DFT results

At the PET-MAD, harmonic, on a structure that the potential relaxed and DFT didn't level, ZrNi2S4 in I4_1/a, tetragonal shows an upper-to-lower edge frequency ratio of the lowest phonon band gap (machine-learning potential, 1 if no gap) of 1, an EZP (ML potential) of 46.3 meV/atom and a S_vib (298 K, MLIP) of 174.3 J/(mol K).
According to r²SCAN, MoFe2B4 in Immm has a constant-volume heat capacity (Cv, 50 K) of 7.7 J/(mol K), a constant-volume heat capacity (Cv, 100 K) of 37.8 J/(mol K), a constant-volume heat capacity (Cv, 200 K) of 88.2 J/(mol K), a constant-volume heat capacity (Cv, 298 K) of 120.4 J/(mol K), a constant-volume heat capacity (Cv, 600 K) of 156.8 J/(mol K) and a constant-volume heat capacity (Cv, 1000 K) of 168.0 J/(mol K).
At the PBEsol+DMFT level, Zn3Fe3NbZr5 in Cmm2, orthorhombic shows a Sommerfeld coefficient γ of 58.66 mJ/(mol K²).
At the r²SCAN level, Sc2Pt2Zn in Immm shows an energy above hull (E_hull) of 46 meV/atom, a cohesion energy of 5.27 eV/atom, a density of states at the Fermi energy of 0.68 per eV per atom, a γ_bare of 8.05 mJ/(mol K²), a mass density of 10.06 g/cc and a DFT+SOC formation energy of -1.080 eV/atom.
At the PET-OMat, harmonic, at constant volume, on a structure that the potential relaxed and DFT didn't level, TiTbLa2O6 in Pmc2_1, orthorhombic shows a lattice specific heat Cv at 298 K (harmonic phonons, ML potential) of 212 J/(mol K).
According to r²SCAN, Sn2Hf5C3 in R-3m, rhombohedral has an energy above hull (E_hull) of 0.0 meV/atom, a cohesion energy of 7.02 eV/atom, a density of states at the Fermi energy of 0.25 per eV per atom, a γ_bare of 5.9 mJ/(mol K²), a mass density of 11.84 g/cc and a DFT+SOC formation energy of -0.904 eV/atom.
According to r²SCAN+U, Co3Cu5Sr5Ba3O24 in P1, triclinic has an energy above hull (E_hull) of 147 meV/atom, a density of states at the Fermi energy of 0.44 per eV per atom, a γ_bare of 41.6 mJ/(mol K²) and a mass density of 6.16 g/cc.
According to r²SCAN, ZnNi15Si4 in P4/mmm, tetragonal has an energy above hull (E_hull) of 5 meV/atom, a cohesion energy of 4.87 eV/atom, a density of states at the Fermi energy of 0.54 per eV per atom, a γ_bare of 25.4 mJ/(mol K²) and a mass density of 8.35 g/cc.
At the r²SCAN+U level, CuCr2O4 in I41/amd shows a 50 K vibrational entropy of 6.3 J/(mol K), a 100 K vibrational entropy of 24.5 J/(mol K), a 200 K vibrational entropy of 70.7 J/(mol K), a 298 K vibrational entropy of 115.5 J/(mol K), a 600 K vibrational entropy of 218.4 J/(mol K) and a 1000 K vibrational entropy of 303.1 J/(mol K). In experiments on it, the standard entropy is 31 cal/(mol K) (298 K).
According to r²SCAN, Ga2Cu2PdNiZr2 in P-4m2, tetragonal has an energy above hull (E_hull) of 70 meV/atom, a cohesion energy of 4.70 eV/atom, a density of states at the Fermi energy of 0.34 per eV per atom, a γ_bare of 6.40 mJ/(mol K²) and a mass density of 8.50 g/cc.
At the r²SCAN+U level, FeLi2Br4 in Cmmm, orthorhombic shows a 50 K vibrational entropy of 37.8 J/(mol K), a 100 K vibrational entropy of 105.7 J/(mol K), a 200 K vibrational entropy of 206.5 J/(mol K), a 298 K vibrational entropy of 271.6 J/(mol K), a 600 K vibrational entropy of 390.6 J/(mol K) and a 1000 K vibrational entropy of 479.5 J/(mol K).
At the r²SCAN level, Ni2In3 with Co on 4 of 8 Ni sites and Sb on 4 of 12 In sites (remark: it fails the test of stability) shows a volume change relative to the constituent elements of -15.7 %, an enthalpy of formation of -0.01027 eV/atom and an energy above competing phases of 0.18 eV/atom.
At the r²SCAN level, PdCe2BaS5 in I4/mcm, tetragonal shows an energy above hull (E_hull) of 92 meV/atom, a cohesion energy of 5.13 eV/atom, a density of states at the Fermi energy of 0.14 per eV per atom, a γ_bare of 3.06 mJ/(mol K²) and a mass density of 5.51 g/cc.
According to r²SCAN, PtAs2 in Pnnm has an energy above hull (E_hull) of 36 meV/atom, a cohesion energy of 4.36 eV/atom, a density of states at the Fermi energy of 0.09 per eV per atom, a γ_bare of 0.63 mJ/(mol K²), a mass density of 10.21 g/cc and a DFT+SOC formation energy of -0.552 eV/atom. Experiment gives PtAs2 (Pa-3) a formation enthalpy of -175.7 kJ/mol (powder, 298 K, torsion effusion decomposition pressures). Experiment gives PtAs2 (pyrite, Pa-3) a density of 10.58 g/cm³.
According to r²SCAN, La2MgZrO6 in P21/c has a 50 K vibrational entropy of 15 J/(mol K), a 100 K vibrational entropy of 56 J/(mol K), a 200 K vibrational entropy of 143 J/(mol K), a 298 K vibrational entropy of 217 J/(mol K), a 600 K vibrational entropy of 372 J/(mol K) and a 1000 K vibrational entropy of 495 J/(mol K).
According to r²SCAN, quasi-harmonic to first order, at constant pressure, with the electrons' part, if any, MAX-phase niobium gallium carbide (Nb2GaC) has a heat capacity at constant pressure at 300 K (r2SCAN) of 84.8 J/(mol K).
At the r²SCAN level, AlPt2Si in P2_1/m, monoclinic shows an energy above hull (E_hull) of 104 meV/atom, a cohesion energy of 5.71 eV/atom, a density of states at the Fermi energy of 0.30 per eV per atom, a γ_bare of 2.84 mJ/(mol K²), a mass density of 11.46 g/cc and a DFT+SOC formation energy of -0.784 eV/atom.
According to r²SCAN, quasi-harmonic to first order, at constant pressure, with the electrons' part, if any, YB4 (yttrium tetraboride) in P4/mbm, tetragonal has a heat capacity at constant pressure at 300 K (r2SCAN) of 73.0 J/(mol K).
At the r²SCAN level, Ru3PuBa4O12 in R-3m, rhombohedral shows an energy above hull (E_hull) of 0.0 meV/atom, a cohesion energy of 5.60 eV/atom, a density of states at the Fermi energy of 0.18 per eV per atom, a γ_bare of 8.4 mJ/(mol K²), a mass density of 7.36 g/cc and a DFT+SOC formation energy of -2.395 eV/atom.
At the PBEsol+DMFT level, Mo2SrSiGeC in P4mm, tetragonal shows a Sommerfeld coefficient γ of 8.736 mJ/(mol K²).
At the r²SCAN+U level, Ni2CoTeO6 in R3 shows a constant-volume heat capacity (Cv, 50 K) of 19 J/(mol K), a constant-volume heat capacity (Cv, 100 K) of 67 J/(mol K), a constant-volume heat capacity (Cv, 200 K) of 146 J/(mol K), a constant-volume heat capacity (Cv, 298 K) of 188 J/(mol K), a constant-volume heat capacity (Cv, 600 K) of 231 J/(mol K) and a constant-volume heat capacity (Cv, 1000 K) of 242 J/(mol K).
According to r²SCAN, GaSc3O6 in R-3, rhombohedral has a 50 K vibrational entropy of 4 J/(mol K), a 100 K vibrational entropy of 25 J/(mol K), a 200 K vibrational entropy of 93 J/(mol K), a 298 K vibrational entropy of 159 J/(mol K), a 600 K vibrational entropy of 308 J/(mol K) and a 1000 K vibrational entropy of 430 J/(mol K).
At the r²SCAN level, IrBiSe in P2_13, cubic shows a constant-volume heat capacity (Cv, 50 K) of 24.0 J/(mol K), a constant-volume heat capacity (Cv, 100 K) of 51.6 J/(mol K), a constant-volume heat capacity (Cv, 200 K) of 67.5 J/(mol K), a constant-volume heat capacity (Cv, 298 K) of 71.4 J/(mol K), a constant-volume heat capacity (Cv, 600 K) of 74.1 J/(mol K) and a constant-volume heat capacity (Cv, 1000 K) of 74.4 J/(mol K).
According to PBEsol+DMFT, NiLaO3 in Imma, orthorhombic has a Sommerfeld coefficient γ of 9.285 mJ/(mol K²). In the lab, NiLaO3 (R-3c) shows a Sommerfeld coefficient of 11.7 mJ/(mol K²) (on a single crystal).